According to r2SCAN, Zr<sub>5</sub>CuIn<sub>3</sub> (P-62m) has a net spin moment of 0.00 μB per atom.
According to HSE06, VTe (Cmcm) (+2% biaxial strain in the (001) plane, other dimensions held) has a net spin moment of 0.00 μB per atom.
According to r2SCAN, Mg2Zr4Ti (Cmmm) has a net spin moment of 0.00 μB per atom.
At the r2SCAN level, La<sub>2</sub>Zn<sub>2</sub>Ga (C2/m) shows a net spin moment of 0.12 μB per atom.
According to PBEsol, a CuAl2-type Cr<sub>2</sub>B(1 0 0) slab (10.2 Å thick film) has a net spin moment of 0.23 μB per atom.
At the r2SCAN level, Rb3Sr2RuO6 (C2/m) shows a net spin moment of 0.00 μB per atom.
At the r2SCAN level, V4AlC2Sb (P-6m2) shows a net spin moment of 0.00 μB per atom.
At the r2SCAN+U level, Sr<sub>2</sub>NiO<sub>3</sub>F (I4mm) shows a net spin moment of 0.14 μB per atom.
At the r2SCAN+rVV10 level, Ce4Sb3 (I-43d) shows a net spin moment of 0.99 μB per atom.
According to HSE06, MgCdTa<sub>4</sub>O<sub>12</sub> (Cmmm) has a net spin moment of 0.00 μB per atom.
As measured, Co0.5Zn0.5Fe2O4 (alloy, Fd-3m) has a saturation moment per atom of 0.8286 μB (nanostructure, 4 K, VSM to 10 T). At the r2SCAN+U level, ZnCoFe<sub>4</sub>O<sub>8</sub> (R3m) shows a net spin moment of 0.50 μB per atom.
According to r2SCAN, SrZnSn<sub>2</sub> (P2<sub>1</sub>/m) has a net spin moment of 0.00 μB per atom.
At the r2SCAN level, BaNi<sub>2</sub>Al (P2/m) shows a net spin moment of 0.00 μB per atom.
According to r2SCAN+rVV10, Cs<sub>2</sub>Cu<sub>2</sub>PaSe<sub>4</sub> (C2/m) has a net spin moment of 0.00 μB per atom.
In the lab, unstrained As2CeRu2 (I4/mmm) shows a saturation moment per atom of 0.234 μB (powder, in a saturating field, along c, 2 K, high-field magnetisation along the easy axis). According to LDA, As2CeRu2 (I4/mmm) ((001)-plane biaxial strain: +2%) has a net spin moment of 0.09 μB per atom.
At the r2SCAN level, CuScF<sub>5</sub> (C2/c) shows a net spin moment of 0.00 μB per atom.
According to r2SCAN+U, AlV<sub>2</sub>O<sub>4</sub> (I4<sub>1</sub>/amd) has a net spin moment of 0.00 μB per atom.
According to r2SCAN+U, MoF<sub>3</sub> (R-3c) has a net spin moment of 0.00 μB per atom.
At the r2SCAN level, Cr<sub>2</sub>As<sub>3</sub> (C2/m) shows a net spin moment of 0.00 μB per atom.
According to r2SCAN, Zr<sub>3</sub>Sn (Pm-3m) has a net spin moment of 0.00 μB per atom.
According to r2SCAN, Ga2AlCrS6 (C2/c) has a net spin moment of 0.00 μB per atom.
At the PBEsol level, CoCu<sub>2</sub> (I4/mmm) shows a net spin moment of 0.52 μB per atom.
At the r2SCAN level, HfFeP (Pnma) shows a net spin moment of 0.00 μB per atom.
At the r2SCAN level, Sr<sub>2</sub>RuO<sub>5</sub> (P2<sub>1</sub>/c) shows a net spin moment of 0.00 μB per atom.
According to r2SCAN, SrNiRh (Imma) has a net spin moment of 0.00 μB per atom.
At the r2SCAN level, Sc<sub>2</sub>Co<sub>9</sub>Ga (P4/mmm) shows a net spin moment of 1.00 μB per atom.
According to r2SCAN, NiIr<sub>3</sub>Si<sub>2</sub> (Pmc2<sub>1</sub>) has a net spin moment of 0.00 μB per atom.
According to r2SCAN, CaMn<sub>4</sub>P<sub>12</sub> (Im-3) has a net spin moment of 0.35 μB per atom.
According to r2SCAN, CrRhIr<sub>6</sub> (P4/mmm) has a net spin moment of 0.00 μB per atom.
At the r2SCAN+U level, LiTlNpCl<sub>6</sub> (P-31c) shows a net spin moment of 0.33 μB per atom.
At the r2SCAN+U level, MgFeO<sub>3</sub> (R-3) shows a net spin moment of 0.00 μB per atom.
At the r2SCAN+rVV10 level, C<sub>18</sub>H<sub>12</sub>ClCu<sub>2</sub>N<sub>4</sub>O<sub>2</sub> (Ama2) shows a net spin moment of 0.03 μB per atom.